## CsCl-type caesium iodide, geometry from r2SCAN plus rVV10 nonlocal correlation
r²SCAN+rVV10 with independent particles and G0W0's gap, where absorption reaches 1 per μm results
remark: by direct transitions alone, 0.08 eV above the indirect gap
calculated optical bandgap (Eg^opt): 6.42 eV
experiment: band gap 6.2 eV